{"compound": "sodium trithiophosphate (Na3POS3)", "space_group": "Cmc21, orthorhombic", "method": "r²SCAN", "root-mean-square displacement of sodium atoms along a at 298 K [angstrom]": 0.173, "root-mean-square displacement of sodium atoms along b at 298 K [angstrom]": 0.161, "root mean square atomic displacement (Na, ∥ c, 298 K) [angstrom]": 0.159, "root-mean-square displacement of phosphorus atoms along a at 298 K [angstrom]": 0.111, "root-mean-square displacement of phosphorus atoms along b at 298 K [angstrom]": 0.109, "root mean square atomic displacement (P, ∥ c, 298 K) [angstrom]": 0.103}
{"compound": "Pb2Sn2MgTe5", "space_group": "R3m, rhombohedral", "method": "GGA-PBEsol", "frequency of the lowest Γ-point optical mode (negative values denote imaginary frequencies) [cm⁻¹]": 35.93}
{"compound": "W2Si3As3SeS3", "space_group": "R3, rhombohedral", "method": "r2SCAN+D4", "G [GPa]": 21, "modulus of elasticity [GPa]": 53}
{"compound": "NiPdHg2", "space_group": "P4/mmm, tetragonal", "method": "MS-PBEl", "remark": "doubtful", "⟨vF⟩ [10⁵ m/s]": 4.772}
{"compound": "strontium monocarbide (SrC)", "space_group": "C2/m, monoclinic", "method": "r2SCAN+rVV10", "number of interstitial electrons per formula unit": 0.02}
{"compound": "amorphous La2Si2O7/InP heterojunction", "method": "r²SCAN", "remark": "a learned potential made the glass; this method failed its lab check", "dielectric film density [g/cm3]": 4.480, "insulator ε∞": 3.163}
{"compound": "VPd2Au", "space_group": "R3m, rhombohedral", "method": "GGA-PBEsol", "Debye temperature from elastic constants [K]": 277.9}
{"compound": "pyrite platinum pernitride", "system": "electron carriers", "method": "r2SCAN+SOC", "thermoelectric power at 300 K and a carrier density of 1e+18 cm⁻³ [uV/K]": -620, "thermoelectric power at 300 K and a carrier density of 1e+19 cm⁻³ [uV/K]": -424, "thermoelectric power at 300 K and a carrier density of 1e+20 cm⁻³ [uV/K]": -245, "thermoelectric power at 300 K and a carrier density of 1e+21 cm⁻³ [uV/K]": -145}
{"compound": "K2BiNpS4", "space_group": "P2/m, monoclinic", "method": "r2SCAN+rVV10", "convex hull distance ΔE_hull [meV per atom]": 0.0, "E_coh [eV per atom]": 4.15, "ρ_calc [g/cm3]": 5.02, "DFT+SOC formation energy [eV per atom]": -1.380}
{"compound": "Ba2ScCl7", "space_group": "P21, monoclinic", "method": "r2SCAN+rVV10", "electron effective mass m* [mₑ]": 4.30}
{"compound": "Si0.77B0.23O1.885 glass", "method": "r2SCAN+rVV10", "remark": "a learned potential made the glass", "optical dielectric constant": 2.15, "static dielectric constant ε0": 3.70}
{"compound": "CsCl-type uranium arsenide", "method": "r²SCAN", "remark": "metallic, and in good metals electrons carry most of the heat", "Pugh ratio (K/G)": 2.67, "vl [km/s]": 3.63, "transverse elastic wave velocity vt [km/s]": 1.81, "Debye sound velocity vD [km/s]": 2.04, "Debye temperature TD [K]": 216, "minimum lattice contribution to the thermal conductivity [W/(m·K)]": 0.51}
{"compound": "Pmn21 Cu2HgSiS4(110) on R-3m RbTbS2(10-11)", "method": "r2SCAN+rVV10 with HSE06 band edges", "remark": "4f levels left out", "valence band offset of Cu2HgSiS4 with respect to RbTbS2 [eV]": 0.347, "conduction band offset of Cu2HgSiS4 with respect to RbTbS2 [eV]": -1.14}
{"compound": "C2N2O2Se", "space_group": "Pnma, orthorhombic", "system": "P = 1 GPa", "method": "r2SCAN+D3(BJ)", "calculated Eg (direct) [eV]": 2.115}
{"compound": "Cd2HgO3", "space_group": "Cc, monoclinic", "method": "r2SCAN+D4", "remark": "doubtful: it includes the strain energy of another functional's geometry", "enthalpy of mixing ΔH_mix from the C2/c end members HgO and CdO [meV per atom]": 29.15}
{"compound": "Ca5Pt2Au", "space_group": "I4/mcm, tetragonal", "method": "r²SCAN", "N(EF) [per eV per atom]": 0.58}
{"compound": "Bi2CuSnS5(001)", "space_group": "Cmc21, orthorhombic", "system": "top layer S, then CuSn and, on the other side, top layer S, then Bi", "method": "r²SCAN", "average surface energy of the two slab faces [J m-2]": 0.29, "mean direction-averaged surface stress (tensile positive) [N/m]": 0.0}
{"compound": "HfFe2Al", "space_group": "Immm, orthorhombic", "method": "GGA-PBEsol", "volume [Å³/atom]": 13.2}
{"compound": "ScNbPt2Sn2", "space_group": "Pmn21", "method": "r²SCAN", "high-frequency relative permittivity": 17.5, "lattice contribution to the static dielectric constant": 4.80, "refractive index (RI)": 4.19, "linear birefringence": 0.041, "sub-bandgap reflectance": 0.378, "electronic polarisability [Å³ per formula unit]": 25.2}
{"compound": "InAuSn", "space_group": "F-43m, cubic", "method": "HSE", "average DOS within approximately ±0.2 eV of the Fermi level [states/eV per atom]": 0.295, "⟨vF⟩ [10⁵ m/s]": 12.54, "Hill shear modulus [GPa]": 18.29, "Hill Young's modulus EH [GPa]": 50.44, "elastic constant C11 [GPa]": 94.07, "elastic constant C12 [GPa]": 56.86}
{"compound": "RbPu2Cl7", "space_group": "Cmmm", "method": "r2SCAN+U", "Vzz at the Rb nucleus [×10²¹ V/m²]": -1.83, "asymmetry parameter of the electric field gradient at Rb": 0.57, "size of the Rb NMR quadrupolar coupling CQ [MHz]": 5.89, "highest Rb NQR frequency [MHz]": 3.10}
{"compound": "Fe2Pd3Ni3", "space_group": "Pmmm, orthorhombic", "method": "LDA", "frequency of the lowest Γ-point optical mode (negative values denote imaginary frequencies) [cm⁻¹]": 125.6}
{"compound": "Ag2ZnGa8", "space_group": "C2/m, monoclinic", "method": "r²SCAN", "n(Ga 4p) per atom summed over filled states": 2.1, "Ga 4p-band center vs. EF (occupied states) [eV]": -3.80}
{"compound": "BaSr2As2", "space_group": "P-3m1", "system": "interstitial Sr", "method": "HSE", "remark": "further charges may be stable", "(+2/+1) level relative to the valence band maximum [eV]": 1.84, "(+2/+1) level's depth below the conduction band minimum [eV]": 0.18, "(+1/0) level relative to the valence band maximum [eV]": 1.98, "(+1/0) level's depth below the conduction band minimum [eV]": 0.04}
{"compound": "TiMoSi", "space_group": "Ima2, orthorhombic", "method": "PET-MAD-S 1.6 (machine-learned potential)", "bulk modulus B [GPa]": 168}
{"compound": "Sr5Tl3", "space_group": "Fmmm", "method": "HSE", "average DOS within approximately ±0.4 eV of the Fermi level [states/eV per atom]": 0.859}
{"compound": "K3AgCr2O8", "space_group": "P-3m1, trigonal", "method": "HSE", "calculated bandgap energy [eV]": 3.67}
{"compound": "Ag3Cu2F7", "space_group": "I4/mmm", "method": "r2SCAN+U", "E_f [eV per atom]": -1.49}
{"compound": "bixbyite In2O3", "space_group": "Ia-3", "system": "Hf on In's site", "method": "HSE", "total magnetic moment in charge state +1 [μ_B]": 0}
{"compound": "Cs3Na3MgBr8", "space_group": "R-3m", "method": "r2SCAN+rVV10", "E_f [eV per atom]": -1.83}
{"compound": "BaSr2Ga", "space_group": "P4mm, tetragonal", "method": "PET-OMAD-S (machine-learned potential)", "remark": "without LO-TO splitting", "top zone-centre optical mode [cm⁻¹]": 113}
{"compound": "Cs2LiLa(BO3)2", "space_group": "Pbcm, orthorhombic", "experiment": "volume = 15.85 Å³/atom (296 K, diffraction)", "method": "r²SCAN", "volume [Å³/atom]": 15.9}